Simulation summary

compound	space group	system	method	remark	net magnetic moment μ [Bohr magnetons per atom]	experiment
PtSbTe	#156	-	r²SCAN+rVV10	-	0.00	-
Ca2Ti3O8	#166	-	r2SCAN meta-GGA	-	0.00	-
CaPtSc2O5	Cmcm	-	r2SCAN meta-GGA	-	0.00	-
LaB3C3	Pm-3n	-	r2SCAN meta-GGA	-	0.00	-
Ca2BiI	#166	-	r²SCAN+rVV10	-	0.00	-
KAuMoO4	#15	-	r²SCAN+rVV10	-	0.00	-
Sc2BeGa	Fm-3m	-	r2SCAN meta-GGA	-	0.00	-
CaAgSb	#189	-	r2SCAN meta-GGA	-	0.00	-
LiBaVS4	#23	-	GGA-PBE	-	0.00	-
CsIO4	Pnma	-	r2SCAN meta-GGA	-	0.00	-
TlBi2CuS4	P2/m	-	r2SCAN meta-GGA	-	0.00	-
DyIr3Be2	P6/mmm	-	r2SCAN meta-GGA	4f moments left out	0.00	-
AgF4	#43	-	r2SCAN meta-GGA	-	0.00	-
Ca(OH)2	#31	-	r²SCAN+rVV10	-	0.00	-
CuCd	#227	-	r2SCAN meta-GGA	-	0.00	-
CeNiAl2	Cmcm	-	r2SCAN meta-GGA	the magnetic order is undecided	0.00	-
NiPtSi	P4/nmm	-	r2SCAN meta-GGA	-	0.00	-
ordered K0.25Na0.75Cl	#221	-	r²SCAN0	-	0.00	-
K3Au5Si2	#164	-	r2SCAN meta-GGA	-	0.00	-
NaAcPd2	Fm-3m	-	r2SCAN meta-GGA	-	0.00	-
Cs4UO5	#79	-	r2SCAN meta-GGA	-	0.00	-
Nb5Ge3B	#193	-	r2SCAN meta-GGA	-	0.00	-
Bi3SBr3	#12	-	r²SCAN+rVV10	-	0.00	-
Sr2C6P	#164	-	r²SCAN+rVV10	-	0.00	-
Ca3Fe2Si3O12	#230	-	r²SCAN+U	-	0.00	-
ordered Hg0.5Cd0.5S2C2N2	#82	-	r2SCAN meta-GGA	-	0.00	-
L10 FeNi	-	-	r2SCAN meta-GGA	-	1.76	Fe0.5Ni0.5 (alloy, Fm-3m): saturation moment per atom = 1.69 μB (experimental value quoted from Swartzendruber et al.)
ZrOs2Si2	P4/nmm	-	r2SCAN meta-GGA	-	0.00	-
CdThSe3	Cmcm	-	r2SCAN meta-GGA	-	0.00	-
Cd2GeSiO6	R3	-	r2SCAN meta-GGA	-	0.00	-
defect chalcopyrite CdAl2Se4	#82	-	rev-vdW-DF2	-	0.00	-
L21 Co2MnSi(110) slab	-	5.8-Å-thick slab	DFT-LDA	-	0.97	-